DFT results

beta-CuRbC2 was studied in r2SCAN + spin-orbit coupling, where its Eg (r2SCAN+SOC) equals 1.90 eV.

VBO4 in P-1 was studied in r2SCAN + spin-orbit coupling, where its Eg (r2SCAN+SOC) equals 2.97 eV.

Cs6H2Br3Cl in C2/m was studied in r2SCAN + spin-orbit coupling, where its Eg (r2SCAN+SOC) equals 3.76 eV.

C30H24N4 in P-1 was studied in r2SCAN + spin-orbit coupling, where its Eg (r2SCAN+SOC) equals 0.45 eV.

orthorhombic yttrium pentaphosphate was studied in r2SCAN + spin-orbit coupling, where its Eg (r2SCAN+SOC) equals 6.49 eV.

Rb3LaV2O8 in P21/m was studied in r2SCAN + spin-orbit coupling, where its Eg (r2SCAN+SOC) equals 4.14 eV.

TlH2AsO4 (thallium dihydrogen arsenate) in I-42d was studied in r2SCAN + spin-orbit coupling, where its Eg (r2SCAN+SOC) equals 4.43 eV.

Within r2SCAN + spin-orbit coupling, Ga2Sr3O5Cl2 in P212121 is found to have an Eg (r2SCAN+SOC) of 4.29 eV.

ZnLiF3 in R3c was studied in r2SCAN + spin-orbit coupling, where its Eg (r2SCAN+SOC) equals 5.21 eV.

Within r2SCAN + spin-orbit coupling, POF3 (phosphorus oxyfluoride) in P-3m1 is found to have an Eg (r2SCAN+SOC) of 6.86 eV.

ordered Ba1.5Sr1.5SbN in P63/mmc was studied in r2SCAN + spin-orbit coupling, where its Eg (r2SCAN+SOC) equals 0.94 eV.

Within r2SCAN + spin-orbit coupling, C15H13BrO3S in P21 is found to have an Eg (r2SCAN+SOC) of 1.86 eV.

Within r2SCAN + spin-orbit coupling, InAlTe2 in I-42d is found to have an Eg (r2SCAN+SOC) of 1.34 eV.

Within r2SCAN + spin-orbit coupling, C6H8N2O6 in P-1 is found to have an Eg (r2SCAN+SOC) of 2.99 eV.

Rb3KCu2Sb2 in Pm was studied in r2SCAN + spin-orbit coupling, where its Eg (r2SCAN+SOC) equals 1.39 eV.

Bi3Sr6As in P21/c was studied in r2SCAN + spin-orbit coupling, where its Eg (r2SCAN+SOC) equals 0.53 eV.

ZrBaBr6 in C2/m was studied in r2SCAN + spin-orbit coupling, where its Eg (r2SCAN+SOC) equals 2.78 eV.

GeO2 (germania) in I-42d was studied in r2SCAN + spin-orbit coupling, where its Eg (r2SCAN+SOC) equals 4.56 eV. Measurements on GeO2 (rutile, P42/mnm) find a band gap of 4.68 eV.

Cs2TeCl4F2 in I4/mmm was studied in r2SCAN + spin-orbit coupling, where its Eg (r2SCAN+SOC) equals 2.75 eV.

Within r2SCAN + spin-orbit coupling, PaO2I in Cmcm is found to have an Eg (r2SCAN+SOC) of 1.55 eV.

Au4PbP10 in R3m was studied in r2SCAN + spin-orbit coupling, where its Eg (r2SCAN+SOC) equals 0.21 eV.

RhNaFr2F6 in Fm-3m was studied in r2SCAN + spin-orbit coupling, where its Eg (r2SCAN+SOC) equals 2.41 eV.

Within r2SCAN + spin-orbit coupling, AuKP2 in C2/c is found to have an Eg (r2SCAN+SOC) of 0.51 eV.

clinopyroxene magnesium metagermanate was studied in r2SCAN + spin-orbit coupling, where its Eg (r2SCAN+SOC) equals 3.45 eV. As measured, MgGeO3 (Pbca) has an optical gap of 5.68 eV (polycrystal, 295 K, diffuse reflectance).

Within r2SCAN + spin-orbit coupling, LuLaBa3S6 in R-3c is found to have an Eg (r2SCAN+SOC) of 2.55 eV.

Ba3Be2B5O13H in Cm was studied in r2SCAN + spin-orbit coupling, where its Eg (r2SCAN+SOC) equals 4.03 eV.

Within r2SCAN + spin-orbit coupling, CsPCl6 in R-3m is found to have an Eg (r2SCAN+SOC) of 1.82 eV.

Within r2SCAN + spin-orbit coupling, Ti2Pt2GeSi in Pm is found to have an Eg (r2SCAN+SOC) of 0.94 eV.

Within r2SCAN + spin-orbit coupling, Hg2MgSe2S in Cmc21 is found to have an Eg (r2SCAN+SOC) of 0.76 eV.

Within r2SCAN + spin-orbit coupling, (XeF2)(N2O4) in P-1 is found to have an Eg (r2SCAN+SOC) of 2.79 eV.

Within r2SCAN + spin-orbit coupling, CsCeCuS3 in Cmcm is found to have an Eg (r2SCAN+SOC) of 0.76 eV.